First-principles data

Compound, Symmetry, System, observed, Method, Remark, Calculated band gap [eV]
RhRbTe2, R-3m, fixed KRhTe2 cell, -, r2SCAN, -, 0.78
CeYO2Br2, P4mm, -, -, r²SCAN+rVV10, -, 0.74
KNCO, R3m, "(11-20) surface, 10.4 Å film", -, r2SCAN, -, 4.81
molybdenum(IV) selenide, Pa-3, -, "MoSe2 (2H, P63/mmc): band gap 1.09 eV (bulk)", HSE06, -, 0.00
SnTeSe, C2/m, -, -, HSE06, -, 0.32
BiTiCa2Se6, R-3, -, -, HSE06, -, 0.00
BaMnP, P4/nmm, -, -, HSE06, -, 0.00
As2O2Cl6, P21/c, -, -, HSE06, -, 4.08
Ta2Fe7, Fmmm, -, -, r2SCAN, -, 0.00
AuCsS, Cmcm, -, -, PBEsol, -, 1.68
Rh2Ir7 (0001) surface, P-31m, 13.2 Å slab, -, BEEF-vdW, -, 0.00
LuYSrF8, C2/m, -, -, r²SCANh, "doubtful: the cells may differ in a second way, such as a distortion that only some of them made, so their differences needn't come from the stated change", 8.93
zinc germanium dinitride, P-4m2, -, "ZnGeN2 (Pna21): band gap 3.2 eV (powder, diffuse reflectance at room temperature)", HSE06, -, 2.51
Pt3RhNb4, C2/m, -, -, r2SCAN, -, 0.00
C8H16BaN4O9S2, P-1, -, -, r²SCAN+rVV10, -, 3.20
ZnMgSi, P-62m, -, -, WC, -, 0.00
ordered Mg0.75Zn0.25Te, P-43m, ε_biax = +3% in the (111) plane, -, HISS, -, 2.77
barium gadolinium tantalum oxide, Fm-3m, -, -, HSE06, -, 4.88
ordered Zr0.5Ti0.5C, P-3m1, -, -, HSE06, -, 0.00
BiCa2SrP, P4/mmm, -, -, HSE06, -, 0.39
AuPdRhHf, Pmmm, -, -, r2SCAN, -, 0.00
spinel cadmium selenochromite, Fd-3m, -, "optical gap 1.32 eV (spinel, 298 K, optical absorption edge)", HSEsol, -, 1.27
BiNbO4, I41/a, -, "BiNbO4 (Pnna): band gap 3.08 eV (powder, diffuse reflectance)", HSE06, -, 4.03
YMg2Pt4Al, R-3m, -, -, r2SCAN, -, 0.00